First-principles data

## LaBiGeO5 (Pbca)
DFT (r2SCAN) results
energy above the convex hull: 0.0 meV/atom
E_coh: 5.39 eV/atom
density ρ: 6.69 g/cc
formation energy per atom including spin-orbit coupling: -2.297 eV/atom

## amorphous La50Ta19Hf17Bi14 oxide
r2SCAN+rVV10 results
remark: a learned potential made the glass
amorphous limit of thermal conductivity (Cahill–Pohl) at room temperature: 0.69 W/(m K)
high-temperature minimum thermal conductivity (Cahill model): 0.73 W/(m K)
vL: 4.05 km s⁻¹
shear wave speed: 2.03 km s⁻¹

## Y2NiSb (Amm2)
DFT (r2SCAN) results
ratio of absorption cross-section to particle volume for a small sphere suspended in water at wavelengths of 400 to 700 nm: 20 μm²/μm³
ratio of absorption cross-section to particle volume for a small sphere suspended in water at wavelengths of 700 to 1350 nm: 6.1 μm²/μm³

## Fe2AuAl (I4/mmm)
DFT (r2SCAN) results
imaginary dielectric function ε2 (interband only) at 0.5 eV: 50
imaginary dielectric function ε2 (interband only) at 0.75 eV: 39
imaginary dielectric function ε2 (interband only) at 1 eV: 23
imaginary dielectric function ε2 (interband only) at 1.25 eV: 21
imaginary dielectric function ε2 (interband only) at 1.5 eV: 23
imaginary dielectric function ε2 (interband only) at 2 eV: 17

## Rb2O(111) [Fm-3m]/AlGaAs2(001) [P-4m2] [zincblende (100)]
r2SCAN+rVV10 results
W_sep: 0.83 J/m^2
minimum interfacial distance: 1.77 Å
interface dipole barrier: -2.58 eV

## Y2CS (R-3m)
DFT (r2SCAN) results
mean on-site interatomic force constant (IFC) for Y: 158 N/m
mean on-site interatomic force constant (IFC) for C: 122 N/m
mean on-site interatomic force constant (IFC) for S: 119 N/m

## Ba2MgGa3Al4 (P-4m2), neutral Ga vacancy (5-fold site), 30-atom cell, from the pure elements
DFT (PBEsol) results
E_f: 1.93 eV

## Fr3Cs3H2Cl4 (C2/m)
DFT (r2SCAN) results
ΔHf: -1.54 eV/atom

## (10-10) hexagonal manganese telluride surface, Te-terminated, with 2 Mn beneath, from the bulk band edges
r2SCAN+rVV10 results
VBM depth below vacuum: 5.16 eV
lab value: MnTe (P63mc): surface ionisation energy = 5 eV (film, UPS work function plus XPS valence-band maximum)

## Ti2RhC (R-3m), S_C, substituted fraction x = 1/7
vdW-DF3-opt2 results
mean density of states in a window of roughly ±0.4 eV centred on EF: 0.664 states/eV per atom

## MgZnS2 (P-4m2)
a hybrid's calculation of manganese's light (HSE06 ΔSCF on r2SCAN+U's structure, scaled to measurement) results
emission energy Eem of Mn²⁺: 2.157 eV

## Ag6InGa (R-3)
DFT (r2SCAN) results
n(Ag 4d) per atom summed over filled states: 9.8
occupied Ag 4d band center relative to the Fermi level: -4.95 eV
n(In 5s) per atom summed over filled states: 1.4
occupied In 5s band center relative to the Fermi level: -5.74 eV
n(In 5p) per atom summed over filled states: 2.6
occupied In 5p band center relative to the Fermi level: -3.03 eV

## BaPdS2 (Cmcm)
HSE06 + SOC results
undoped Seebeck coefficient at 600 K in the density-of-states scattering model: -965 μV/K
undoped Seebeck coefficient at 900 K in the density-of-states scattering model: -635 μV/K

## AgAu5Zn2 (Pbam)
DFT (r2SCAN) results
average QTAIM charge of Ag: 0.16 e
average QTAIM charge of Au: -0.29 e
average QTAIM charge of Zn: 0.65 e

## Ti3Ru5 (P-6m2), with the lattice vectors of Mo3Ru5
rev-vdW-DF2 results
mean density of states in a window of roughly ±0.2 eV centred on EF: 1.145 states/eV per atom

## Ti5VIr2 (P-4m2)
DFT (r2SCAN) results
G-modulus: 51.5 GPa
Young's modulus: 141 GPa
Poisson's ratio σ: 0.37
density ρ: 9.17 g/cc
bulk modulus −V(∂P/∂V): 183 GPa
universal anisotropy: 0.63

## Co3Ni (Pm-3m)
DFT (r2SCAN) results
bulk elastic modulus: 214 GPa

## zinc-blende InP (F-43m), interstitial C, in the growth that favours it most
r2SCAN+rVV10 with HSE06 band edges results
defect formation energy at the valence band maximum (q = +4): 3.97 eV
defect formation energy at the valence band maximum (q = +3): 4.07 eV
defect formation energy at the valence band maximum (q = +2): 3.50 eV
defect formation energy at the valence band maximum (q = 0): 4.56 eV
defect formation energy at the valence band maximum (q = -1): 6.31 eV

## layered LiVO2 (R-3m)
DFT-LDA results
ΔHf: -2.57 eV/atom

## Ba3Al2(PO4)4 (P-1)
hybrid DFT (HSE06) results
calculated smallest valence-to-conduction band separation at the same k-point: 6.94 eV
calculated fundamental gap including spin–orbit effects: 6.91 eV

## Rb2Li2ThS4 (C2/m)
hybrid DFT (HSE06) results
calculated bandgap: 3.43 eV

## bcc molybdenum
rVV10 results
average volume per atom: 16.2 Å³ per atom
lab value: volume = 15.59 Å³/atom (diffraction)

## BP(110) [F-43m]/CsCl(110) [Pm-3m]
r2SCAN+rVV10 results
W_sep: 0.249 J/m^2
minimum interfacial distance: 3.53 Å
interface dipole barrier: 0.597 eV

## NbS4 (C2/c), F_S, 8f lattice site located at 0.23, 0.31, 0.76
r2SCAN+rVV10 with HSE06 band edges results
remark: further charges may be stable
ZPL of the conduction-band-to-defect transition (initial charge state 0): 1.11 eV
relaxation energy for electron capture in charge state 0: 0.15 eV
average phonon energy for electron capture in charge state 0: 36 meV
lower bound on the electron–phonon coupling strength (Huang–Rhys S) for electron capture at defect charge 0: 4.3
classical barrier for electron capture by multiphonon emission at a center of charge 0: 1.51 eV
peak photon energy emitted if electron capture by the 0 charge state is radiative: 0.96 eV